Simulation summary

At the r²SCAN level, ZnPd₅V in P4/mmm shows a Néel transition temperature of 527 K, a mean-field transition temperature TMF of 661 K, a spin-wave bandwidth of 350 meV and a maximum magnon propagation speed of 110 km/s.

According to r²SCAN, GdAlO3 perovskite in Pnma has a Néel transition temperature of 6.9 K, a mean-field transition temperature TMF of 9.5 K, a paramagnetic Curie temperature θp of -8.1 K, a spin-wave bandwidth of 0.74 meV and a maximum magnon propagation speed of 0.23 km/s. As measured, it has a Néel temperature of 3.88 K (magnetoelectric susceptibility) and a Curie-Weiss temperature of -4.81 K.

According to r²SCAN+U, BaVP₂O₈ in C2/m has a Néel transition temperature of 2.0 K, a mean-field transition temperature TMF of 11 K and a paramagnetic Curie temperature θp of -8.0 K.

According to r²SCAN, Pt₃Ni₂Ca in P6/mmm (remark: The state that began with all its spins parallel has lost its moments, and lies 13 meV per spin above this order in r2SCAN, which is far less than parallel spins do in the model. So its spins don't follow the model, and none of these values can be relied on) has a Néel transition temperature of 88 K and a spin-wave bandwidth of 130 meV.

At the r²SCAN level, RuFeP in P4/nmm shows a Néel transition temperature of 1370 K, a mean-field transition temperature TMF of 2350 K, a paramagnetic Curie temperature θp of 2070 K and a spin-wave bandwidth of 826 meV.

At the r²SCAN+U level, Zr₂CrBa₃O₉ in C2/m shows a Néel transition temperature of 17 K, a mean-field transition temperature TMF of 29 K, a paramagnetic Curie temperature θp of -29 K, a spin-wave bandwidth of 7.8 meV, a maximum magnon propagation speed of 5.5 km/s and a min. magnon speed of 1.1 km/s.

At the r²SCAN+U level, InSnMoO6 in P42nm shows a Néel transition temperature of 29 K, a mean-field transition temperature TMF of 38 K, a paramagnetic Curie temperature θp of -38 K, a spin-wave bandwidth of 20 meV, a maximum magnon propagation speed of 14 km/s and a min. magnon speed of 7.0 km/s.

According to r²SCAN+U, Co₂MgCaF₈ in Cmmm has a Néel transition temperature of 3.4 K, a mean-field transition temperature TMF of 14 K and a paramagnetic Curie temperature θp of -8.7 K.

According to r²SCAN, RuSbO₄ in P2₁/c has a Néel transition temperature of 54 K, a mean-field transition temperature TMF of 96 K, a paramagnetic Curie temperature θp of -106 K, a spin-wave bandwidth of 58 meV, a maximum magnon propagation speed of 17 km/s and a min. magnon speed of 8.8 km/s.

At the r²SCAN+U level, NiAgF₆ in P2₁/c shows a Néel transition temperature of 294 K, a mean-field transition temperature TMF of 406 K, a paramagnetic Curie temperature θp of -135 K, a spin-wave bandwidth of 181 meV, a maximum magnon propagation speed of 53 km/s and a min. magnon speed of 36 km/s.

At the r²SCAN+U+rVV10 level, PdCuAg₂Cl₆ in P1 shows a Néel transition temperature of 5.9 K, a mean-field transition temperature TMF of 8.3 K, a paramagnetic Curie temperature θp of 5.7 K, a spin-wave bandwidth of 6.4 meV, a maximum magnon propagation speed of 1.6 km/s and a min. magnon speed of 0.51 km/s.

According to r²SCAN, CrTiGe in Pnma has a Néel transition temperature of 1410 K, a mean-field transition temperature TMF of 2060 K, a paramagnetic Curie temperature θp of -1550 K, a spin-wave bandwidth of 527 meV, a maximum magnon propagation speed of 170 km/s and a min. magnon speed of 140 km/s.

At the r²SCAN level, IrLaBa₂O₆ in P4₂/m shows a Néel transition temperature of 37 K, a mean-field transition temperature TMF of 91 K, a paramagnetic Curie temperature θp of 30 K, a spin-wave bandwidth of 38 meV and a maximum magnon propagation speed of 24 km/s.

At the r²SCAN level, Ba2FeN2 in C2/m shows a Néel transition temperature of 67 K, a mean-field transition temperature TMF of 1290 K, a paramagnetic Curie temperature θp of -1280 K, a spin-wave bandwidth of 76 meV, a maximum magnon propagation speed of 40 km/s and a min. magnon speed of 17 km/s.

At the r²SCAN level, Os₂TlKO₈ in C2/m shows a Néel transition temperature of 14 K, a mean-field transition temperature TMF of 20 K, a paramagnetic Curie temperature θp of -16 K, a spin-wave bandwidth of 12 meV, a maximum magnon propagation speed of 5.9 km/s and a min. magnon speed of 3.5 km/s.

According to r²SCAN+rVV10, GdSeI in Pmmn has a Néel transition temperature of 2.9 K, a mean-field transition temperature TMF of 9.4 K, a paramagnetic Curie temperature θp of -19 K, a spin-wave bandwidth of 0.96 meV and a maximum magnon propagation speed of 0.64 km/s.

According to r²SCAN+U, TlMnCl3 in Pnma has a Néel transition temperature of 88 K, a mean-field transition temperature TMF of 128 K, a paramagnetic Curie temperature θp of -155 K, a spin-wave bandwidth of 13 meV and a maximum magnon propagation speed of 5.9 km/s. In experiments on TlMnCl3 (Pm-3m), the Curie-Weiss temperature is -231 K (powder, fit above 160 K). In experiments on TlMnCl3 (phase not stated), the Néel temperature is 118 K (weakly ferromagnetic at 108 K).

At the r²SCAN+U level, Ca2MnSbO6 in P-1 shows a Néel transition temperature of 15 K, a mean-field transition temperature TMF of 22 K, a paramagnetic Curie temperature θp of 1.5 K, a spin-wave bandwidth of 4.1 meV, a maximum magnon propagation speed of 1.2 km/s and a min. magnon speed of 0.41 km/s.

At the r²SCAN level, TiCoIn in Cmcm shows a Néel transition temperature of 218 K, a mean-field transition temperature TMF of 366 K, a paramagnetic Curie temperature θp of 252 K, a spin-wave bandwidth of 324 meV and a maximum magnon propagation speed of 50 km/s.

At the r²SCAN+U+rVV10 level, C₃H₈CoN₂O₆ in P2₁2₁2₁ shows a Néel transition temperature of 18 K, a mean-field transition temperature TMF of 25 K, a paramagnetic Curie temperature θp of -25 K, a spin-wave bandwidth of 4.3 meV and a maximum magnon propagation speed of 2.3 km/s.

At the r²SCAN level, AlV in Cmmm (remark: The state that began with all its spins parallel has lost its moments, and lies 58 meV per spin above this order in r2SCAN, which is far less than parallel spins do in the model. So its spins don't follow the model, and none of these values can be relied on) shows a Néel transition temperature of 1250 K, a mean-field transition temperature TMF of 1770 K, a paramagnetic Curie temperature θp of -1700 K, a spin-wave bandwidth of 640 meV and a maximum magnon propagation speed of 200 km/s.

According to r²SCAN, Cu₃Ca₂O₅ in Immm has a Néel transition temperature of 168 K, a mean-field transition temperature TMF of 432 K, a paramagnetic Curie temperature θp of -261 K, a spin-wave bandwidth of 485 meV, a maximum magnon propagation speed of 170 km/s and a min. magnon speed of 16 km/s.

According to r²SCAN+U, VYO₃ in Imma has a Néel transition temperature of 155 K, a mean-field transition temperature TMF of 219 K, a paramagnetic Curie temperature θp of 94 K, a spin-wave bandwidth of 102 meV and a maximum magnon propagation speed of 10 km/s. In the lab, VYO3 (Pnma) shows a highest magnon energy of 35 meV (roughly, at 5 K, by inelastic neutron scattering, on a powder). In the lab, VYO3 (distorted perovskite, Pnma) shows a Néel temperature of 110 K (V sublattice, onset of weak ferromagnetism, magnetic measurement).

At the r²SCAN level, Pd₆VMg in P4/mmm shows a Néel transition temperature of 315 K, a mean-field transition temperature TMF of 460 K, a paramagnetic Curie temperature θp of -252 K, a spin-wave bandwidth of 367 meV and a maximum magnon propagation speed of 120 km/s.

At the r²SCAN level, Ag2MnSnS4 in I-42m shows a Néel transition temperature of 16 K, a mean-field transition temperature TMF of 34 K and a paramagnetic Curie temperature θp of -51 K.

At the r²SCAN level, Cu₂YGdO₂S₂ in P4mm shows a Néel transition temperature of 3.6 K, a mean-field transition temperature TMF of 8.6 K, a paramagnetic Curie temperature θp of -8.3 K, a spin-wave bandwidth of 0.64 meV and a maximum magnon propagation speed of 0.26 km/s.

According to r²SCAN+U, Pt₂PdCoO₆ in Cmmm has a Néel transition temperature of 11 K, a mean-field transition temperature TMF of 15 K, a paramagnetic Curie temperature θp of -12 K, a spin-wave bandwidth of 3.3 meV, a maximum magnon propagation speed of 1.4 km/s and a min. magnon speed of 0.69 km/s.

At the r²SCAN+rVV10 level, FeC₆N₂H₄Br₂ in Pmc2₁ shows a Néel transition temperature of 19 K, a mean-field transition temperature TMF of 53 K, a paramagnetic Curie temperature θp of -29 K, a spin-wave bandwidth of 8.4 meV and a maximum magnon propagation speed of 3.5 km/s.

According to r²SCAN+U+rVV10, RuCoCsCl₆ in C2 has a Néel transition temperature of 3.1 K, a mean-field transition temperature TMF of 14 K, a paramagnetic Curie temperature θp of -5.1 K, a spin-wave bandwidth of 5.3 meV and a maximum magnon propagation speed of 1.1 km/s.

At the r²SCAN level, HgMgLiF₆ in C2/c shows a Néel transition temperature of 35 K, a mean-field transition temperature TMF of 47 K, a paramagnetic Curie temperature θp of -2.2 K, a spin-wave bandwidth of 36 meV, a maximum magnon propagation speed of 13 km/s and a min. magnon speed of 8.6 km/s.

At the r²SCAN level, Mg3FeO4 in Fmmm shows a Néel transition temperature of 152 K, a mean-field transition temperature TMF of 282 K, a paramagnetic Curie temperature θp of -270 K, a spin-wave bandwidth of 38 meV, a maximum magnon propagation speed of 17 km/s and a min. magnon speed of 2.3 km/s.

According to r²SCAN+U, MnCoMgO₄ in P2/m has a Néel transition temperature of 29 K, a mean-field transition temperature TMF of 102 K and a paramagnetic Curie temperature θp of 23 K.